DFT results

We ran r²SCAN+SOC on holes in ZnMgSe2 [Pna2_1] and found that its Seebeck coefficient at 600 K and a carrier concentration of 1e+18 cm⁻³ is 646 μV K⁻¹, its Seebeck coefficient at 600 K and a carrier concentration of 1e+19 cm⁻³ is 448 μV K⁻¹, its Seebeck coefficient at 600 K and a carrier concentration of 1e+20 cm⁻³ is 254 μV K⁻¹ and its Seebeck coefficient at 600 K and a carrier concentration of 1e+21 cm⁻³ is 96 μV K⁻¹.

When ZnMg5S2Te4 [P3m1] is calculated with DFT (r2SCAN), the wavenumber of the lowest-lying optical phonon at the Brillouin zone centre (negative if imaginary) is 24.73 cm-1.

When ZnCu2Ti [Fm-3m] is calculated with DFT (r2SCAN), the wavelength of the reflectance dip is 460 nm and the reflectivity at the dip is 36 %.

When Au3Na2KSbAs [R3m] is calculated with PET-OMat-S+D3(BJ) (machine-learned potential) (remark: without LO-TO splitting), the top zone-centre optical mode is 223 cm-1.

When Co5BaP3(113) [Cmcm] is calculated with DFT (r2SCAN), the γ_surf is 1.33 J/m2.

We ran HSE06+BSE on monoclinic WMgO4 (under +2.25% shear between [100] and [010]) and found that its binding energy Eb of the lowest-energy direct exciton is 1.076 eV, its lowest dipole-allowed exciton energy is 4.034 eV and its refractive index at 589 nm including excitonic effects is 2.194. Experimentally, unstrained WMgO4 (P2/c) has a refractive index of 2.167 (at 1064 nm, greatest principal value, prisms).

We ran DFT (r2SCAN) on the (100) surface plane of mitscherlichite (K2CuCl4·2H2O) (terminated by 2 Cl, with 2 H beneath, from the bulk band edges) and found that its E_vac − E_CBM is 6.26 eV.

We ran DFT-PBEsol on BaSrAuZn [R3m] and found that its Debye temperature (elastic) is 117.8 K.